Calculated properties

crystal	space group	system	experiment	method	remark	result
Cu2MgIn2S5	Cm	-	-	DFT (r2SCAN)	-	ωLO,max 397 cm^-1
SrCaCuGa	R3m	-	-	hybrid DFT (HSE06)	-	density of states N(E) averaged over approximately EF ± 0.2 eV 0.642 states/eV per atom; Fermi-surface average of vF 4.451 10⁵ m/s
Mg3BN3 (magnesium boronitride)	P4/mmm	ε_biax = +3% in the (001) plane	-	rMS-RPBEl	-	E(ε) − E(0) 14.21 meV atom⁻¹; average in-plane stress (σxx + σyy)/2 (tensile > 0) 6.768 GPa
Sr3Te2Se	P-3m1	-	-	r2SCAN+rVV10	-	root-mean-square displacement of Sr along one axis at 298 K 0.104 Å; root-mean-square displacement of Te along one axis at 298 K 0.101 Å; root-mean-square displacement of Se along one axis at 298 K 0.101 Å
ML WSe2 on a Cu(111) electrode	-	-	-	r2SCAN+rVV10	-	unrelaxed W_sep 0.802 J/m^2; interlayer distance 2.55 Å; work function Φ of the contact 4.93 eV; vacuum level shift on adding the 2D layer -0.810 eV
GaF3	C2/m	(001) surface	-	DFT (r2SCAN)	-	γ_surf 0.03 J/m^2
HfSiC2	Pmm2	-	-	DFT (r2SCAN)	-	density of states N(E) averaged over approximately EF ± 0.2 eV 0.347 states/eV per atom; Fermi-surface average of vF 6.035 10⁵ m/s
CdNi2O4	I41/amd	-	-	r2SCAN+U+rVV10	-	total magnetic moment per atom 0.29 Bohr magnetons per atom
Mg4Pd7Si6	Im-3m	-	-	DFT (r2SCAN)	-	E_f -0.60 eV/atom
GaSb(100) on CaGa2As2(11-20)	-	-	-	r2SCAN+rVV10 with HSE06 band edges	-	valence-band edge of GaSb above that of CaGa2As2 -0.49 eV; conduction-band edge of GaSb above that of CaGa2As2 -0.28 eV
Ba2SbTeSe5	Cmc2_1	121Sb Mössbauer resonance	-	r2SCAN+rVV10	-	Sb isomer shift relative to InSb -3.31 mm/s; electric quadrupole interaction parameter eQV_zz for antimony 5.04 mm/s; zz component of the Sb electric-field-gradient tensor in its principal axis system -11.5 ×10²¹ V/m²; Sb-site field-gradient asymmetry parameter 0.23
U2Ru3Be	R-3m	-	-	DFT (r2SCAN)	-	interband ε2 at 3 eV 25; interband ε2 at 5 eV 12
Bi2Ge3Te6	Cm	-	Bi2Ge3Te6 (R3m): volume = 28.37 Å³/atom (diffraction)	r2SCAN+rVV10	-	V/N 30.5 Å³ per atom
La8Ni2C	C2/m	-	-	DFT (r2SCAN)	-	mean atoms-in-molecules (AIM) basin volume for La 32.5 Å^3; mean atoms-in-molecules (AIM) basin volume for Ni 27.3 Å^3; mean atoms-in-molecules (AIM) basin volume for C 18.5 Å^3
In2O3-SnO2-Al2O3 glass (molar ratio 33.3:45:21.7)	-	-	-	r2SCAN+rVV10	a learned potential made the glass	mass density (ρ) 5.937 g/cm3; Young modulus 119.168 GPa; mean cationic coordination number ⟨CN⟩ 5.404; average distance between bonded atoms 2.046 Å; formation energy E_f -2.146 eV/atom
AgZnCdTlS4	Ama2	-	-	hybrid DFT (HSE06)	-	V/N 24.1 Å³ per atom
Cu3AsSe4	P-43m	at 0.5 gigapascals	-	DFT (r2SCAN)	-	density of states N(E) averaged over approximately EF ± 0.2 eV 0.361 states/eV per atom
ordered GaSe0.5S0.5	P-6m2	Ga-site Hg (site 2 of 4), 1 of 24 replaced	-	r2SCAN+D3(BJ)	-	a-axis length 3.692 Å; cell parameter along the c axis 31.28 Å; average distance from the dopant site to its 4 nearest neighbors 2.556 Å; ΔV/V (per-atom volumes) 0.147 %
Ba2BiTaO6	R-3	Re substituting for Ta, 1 in 4	-	DFT (r2SCAN)	-	a-axis length 6.087 Å; cell parameter along the c axis 14.67 Å; average distance from the dopant site to its 6 nearest neighbors 1.977 Å; ΔV/V (per-atom volumes) -0.541 %
antiperovskite La3AlC	-	-	-	r2SCAN+rVV10	-	total magnetic moment per atom 0.00 Bohr magnetons per atom
Y2Ni4IrGe3	P-4m2	-	-	DFT (r2SCAN)	-	unscreened Drude plasma energy 4.08 eV; lowest unscreened intraband plasma energy over electric-field directions 2.20 eV; energy of the lowest plasmon mode 16.24 eV; localised surface plasmon Q factor (−ε1/ε2) for 633 nm light 0.23; absorptance averaged over the solar spectrum in the opaque limit 40 %; visible transmittance T_vis at a film thickness of 10 nm 30 %
Cr(BF4)F	C2/c	-	-	r2SCAN+U	-	mean on-site interatomic force constant (IFC) for Cr 227 N/m; mean on-site interatomic force constant (IFC) for B 587 N/m; mean on-site interatomic force constant (IFC) for F 206 N/m
Er2TeSe2	Immm	-	-	the study of doping limits (r2SCAN+rVV10, against HSE06's band edges)	-	n-type dopability limit below the conduction-band minimum (CBM) -0.57 eV; E_pin(p-type) − E_VBM 0.40 eV; minimum of the electron and hole doping limits -0.57 eV
Ba2Ti6O11N2	Cm	-	-	DFT (r2SCAN)	-	Pugh's ratio B/G 1.98; longitudinal sound velocity 7.16 km/s; vt 3.94 km/s; Debye velocity 4.39 km/s; θD 558 K; lower limit of lattice thermal conductivity 1.5 W/(m·K)
Sc13Ag2	P-1	-	-	DFT (r2SCAN)	-	ρ × λ (worst axis) 40.3 ×10⁻¹⁶ Ω m²; degree of spin polarization of the current -19 %
La2WO5(O2)	P21	-	-	r2SCAN+rVV10	-	computed minimum direct energy gap 2.27 eV
Y5Sc4Ir4	I4/m	193Ir Mössbauer resonance	-	DFT (r2SCAN)	-	Ir isomer shift δ (vs. Ir metal) 2.39 mm/s
Zr4ON	C2/c	-	-	DFT (r2SCAN)	-	CIELAB lightness L* 78; CIE a* 0.00; b* 2; colour coordinate C* (CIELAB) 2
Zr2CoGa8	P4/mmm	-	-	DFT (r2SCAN)	-	mean Bader effective charge QB of Zr 1.32 e; mean Bader effective charge QB of Co -0.57 e; mean Bader effective charge QB of Ga -0.26 e
Ge3TeSe2	P2_1/m	-	-	r2SCAN+rVV10 shifted to the HSE06 gap	-	computed offset of the absorption onset above the band gap 0.79 eV; direct absorption edge (α = 10 μm⁻¹) 1.65 eV; α_direct at λ = 589 nm 27 per μm; ideal PCE at 0.5 μm absorber thickness (direct transitions only) 8.0 %
ZrCl	R-3m	electrons	-	r2SCAN + spin-orbit coupling	The undoped crystal's own electrons and holes change the coefficient by 10 μV/K or more up to 10²¹ per cm³ at 300 K, up to 10²¹ at 600 K and up to 10²¹ at 900 K, and the second set's often at heavier doping and lower temperature too. Those values hang on the overlap, and on giving electrons and holes the same relaxation time. r2SCAN can close a real gap. HSE06 gives these bands no gap	thermoelectric power at 300 K and a carrier density of 1e+18 cm⁻³ -38 uV/K; thermoelectric power at 300 K and a carrier density of 1e+19 cm⁻³ -39 uV/K; thermoelectric power at 300 K and a carrier density of 1e+20 cm⁻³ -41 uV/K; thermoelectric power at 300 K and a carrier density of 1e+21 cm⁻³ -42 uV/K
η-AuSn4	Ccce	uniaxial strain ∥ [001]: +1.6%, transverse dimensions constant	-	DFT (r2SCAN)	-	density of states N(E) averaged over approximately EF ± 0.2 eV 0.411 states/eV per atom; E(ε) − E(0) 2.130 meV atom⁻¹; uniaxial stress (tension positive) 1.562 GPa